Computed values

formula & space group & system & theory & remark & result & experiment \\
\hline
Ba$_2$Cu$_2$La$_2$O$_{10}$SiZn & Aea2, orthorhombic & - & r²SCAN & - & mean atomic volume 13.7 Å^3/atom & - \\
δ′-NbN & P63/mmc & +2% biaxial strain in the (0001) plane & PET-MAD-S 1.6 (machine-learned potential) & - & mean atomic volume 11.1 Å^3/atom & unstrained NbN (P63/mmc): volume = 10.55 Å³/atom (diffraction) \\
RbVB2O6 & Pna21 & - & r²SCAN, of the electrons alone, at long wavelengths & - & refractive index (RI) 1.820; optical anisotropy Δn 0.287 & - \\
Cs$_2$MgMn$_2$Te$_4$ & P4$_2$/nnm, tetragonal & - & r²SCAN+rVV10 & - & formation enthalpy -1.01 eV/atom & - \\
Cl$_2$Cs$_3$Na$_3$Se$_4$ & P$\bar{6}$2m, hexagonal & - & r²SCAN & - & ρ 3.44 g cm⁻³; signed distance to the hull of all other phases (positive above) 91 meV per atom; cohesive energy 2.86 eV/atom & - \\
La$_4$O$_{12}$Zr$_3$ & P$\bar{1}$, triclinic & - & PBE & - & mean atomic volume 15.2 Å^3/atom & - \\
Ga$_4$Zr$_5$ & P6$_3$/mcm, hexagonal & - & r²SCAN & - & ρ 6.99 g cm⁻³; signed distance to the hull of all other phases (positive above) 51 meV per atom; cohesive energy 5.04 eV/atom; density of states at the Fermi level 0.95 per eV per atom & - \\
demicheleite-(I) (BiIS) & - & -1.5% uniaxial strain along [100] & r²SCAN+rVV10 & - & calculated bandgap 2.05 eV & unstrained BiIS (Pnma): optical gap = 1.58 eV (light polarised E perpendicular to c) \\
La$_4$O$_9$Sr$_3$ & P$\bar{3}$m1, trigonal & - & r²SCAN & - & ρ 5.89 g cm⁻³; signed distance to the hull of all other phases (positive above) 26 meV per atom; cohesive energy 6.30 eV/atom & - \\
AcKSiTe$_4$ & P2$_1$, monoclinic & - & r²SCAN+rVV10 & - & total magnetic moment per atom 0.00 μB per atom & - \\
NaAg4Pb2O6 & P31m & - & r²SCAN & - & total magnetic moment per atom 0.00 μB per atom & - \\
Cl$_6$TbY & P$\bar{6}$, hexagonal & - & vdW-DF-cx & 4f moments left out & total magnetic moment per atom 0.00 μB per atom & - \\